DFT results

## CuNpSe2 in P21/c
hybrid DFT (HSE06) results
calculated direct band gap: 1.28 eV

## C10H16Cl2N4O3 in P-1
hybrid DFT (HSE06) results
calculated direct band gap: 3.48 eV
calculated band gap in the presence of spin-orbit coupling: 3.48 eV

## Ag5In2F12 in C2/m
hybrid DFT (HSE06) results
calculated direct band gap: 1.72 eV

## RbSmSe4 in P4/nbm
hybrid DFT (HSE06) results
remark: 4f levels left out
calculated direct band gap: 2.11 eV

## Hg2TcBr8 in C2/m
hybrid DFT (HSE06) results
calculated direct band gap: 2.17 eV

## CsSb3O8 in P-3m1
hybrid DFT (HSE06) results
calculated direct band gap: 3.69 eV
calculated band gap in the presence of spin-orbit coupling: 3.52 eV

## Rb3Dy2TmTe6 in C2/m
hybrid DFT (HSE06) results
remark: 4f levels left out
calculated direct band gap: 2.65 eV

## La3CuGeSe7 in P63
hybrid DFT (HSE06) results
calculated direct band gap: 2.29 eV
D_calc: 5.93 g/cm3
signed distance to the hull of all other phases (positive above): -50 meV atom⁻¹
measured: band gap 2.0 eV (hexagonal, approximate value)

## C18H14ClN3O3 in P-1
hybrid DFT (HSE06) results
calculated direct band gap: 4.18 eV
calculated band gap in the presence of spin-orbit coupling: 4.18 eV

## CuMnScSe3 in P21/m
hybrid DFT (HSE06) results
calculated direct band gap: 1.16 eV

## BiSbSe3 in R3m
hybrid DFT (HSE06) results
calculated direct band gap: 0.59 eV

## AgAlI4 in I-4
hybrid DFT (HSE06) results
calculated direct band gap: 4.11 eV
calculated band gap in the presence of spin-orbit coupling: 3.78 eV
calculated smallest direct gap including spin–orbit coupling (SOC): 3.78 eV

## β-gallium sesquiselenide
hybrid DFT (HSE06) results
calculated direct band gap: 2.13 eV
calculated band gap in the presence of spin-orbit coupling: 2.07 eV
measured: band gap 1.98 eV (β, 300 K, electrical)

## cadmium dichloride (CdCl2) in R-3m
r2SCAN+rVV10 results
calculated direct band gap: 4.33 eV
measured: band gap 6.4 eV (single crystal, near-normal-incidence reflectance)

## PbGe2I6 in R-3m
r2SCAN+rVV10 results
calculated direct band gap: 2.14 eV

## CsYZnTe3 in Cmcm
hybrid DFT (HSE06) results
calculated direct band gap: 2.14 eV
calculated band gap in the presence of spin-orbit coupling: 1.87 eV
calculated smallest direct gap including spin–orbit coupling (SOC): 1.90 eV

## LaAgO3 in Pbcm
hybrid DFT (HSE06) results
calculated direct band gap: 2.74 eV
calculated band gap in the presence of spin-orbit coupling: 2.73 eV

## CuSO4·H2O in P-1
hybrid DFT (HSE06) results
calculated direct band gap: 4.23 eV

## CsSrNpCl6 in P-31c
r2SCAN+rVV10 results
calculated direct band gap: 2.00 eV

## YbBiGeO5 in Pbca
hybrid DFT (HSE06) results
calculated direct band gap: 4.41 eV

## BaCuSi2As3 in Pnma
DFT (r2SCAN) results
calculated direct band gap: 0.99 eV

## Ba2ZnV2O8 in P21/c
HSEsol results
calculated direct band gap: 5.30 eV

## K2PbZrS4 in P2/m
hybrid DFT (HSE06) results
calculated direct band gap: 1.32 eV
calculated band gap in the presence of spin-orbit coupling: 1.10 eV
calculated smallest direct gap including spin–orbit coupling (SOC): 1.29 eV

## spinel tritin tetranitride in Fd-3m
hybrid DFT (HSE06) results
calculated direct band gap: 1.64 eV
calculated band gap in the presence of spin-orbit coupling: 1.64 eV
calculated smallest direct gap including spin–orbit coupling (SOC): 1.64 eV
measured: band gap 1.55 eV (γ, spinel), band gap 1.6 eV (powder, soft X-ray absorption and emission spectroscopy)

## Rb8Pd3PtGe4O16 in P-4
hybrid DFT (HSE06) results
calculated direct band gap: 1.28 eV
calculated band gap in the presence of spin-orbit coupling: 1.20 eV

## 1T-hafnium(IV) sulfide
hybrid DFT (HSE06) results
calculated direct band gap: 2.78 eV
calculated band gap in the presence of spin-orbit coupling: 1.85 eV
calculated smallest direct gap including spin–orbit coupling (SOC): 2.77 eV
measured: band gap 1.96 eV (indirect)

## Ni(OH)Cl in R3m
hybrid DFT (HSE06) results
calculated direct band gap: 4.81 eV

## Tl4PbTe3 in I4/mcm
r2SCAN+rVV10 results
calculated direct band gap: 0.36 eV
calculated band gap in the presence of spin-orbit coupling: 0.07 eV
measured: band gap 0.19 eV (tetragonal, single crystal, ellipsometry / UV-vis diffuse reflectance)

## Sn5F12 in P21/c
hybrid DFT (HSE06) results
calculated direct band gap: 4.65 eV
calculated band gap in the presence of spin-orbit coupling: 4.58 eV
calculated smallest direct gap including spin–orbit coupling (SOC): 4.64 eV

## LaCuSe2 in P3m1
hybrid DFT (HSE06) results
calculated direct band gap: 2.52 eV
calculated band gap in the presence of spin-orbit coupling: 2.08 eV

## BeTiGe3O9 in C2/m
hybrid DFT (HSE06) results
calculated direct band gap: 3.77 eV
calculated band gap in the presence of spin-orbit coupling: 3.76 eV
D_calc: 5.28 g/cm3
signed distance to the hull of all other phases (positive above): 34 meV atom⁻¹

## Fr3(B12H12)At in R-3m
hybrid DFT (HSE06) results
calculated direct band gap: 4.75 eV
calculated band gap in the presence of spin-orbit coupling: 3.99 eV
calculated smallest direct gap including spin–orbit coupling (SOC): 3.99 eV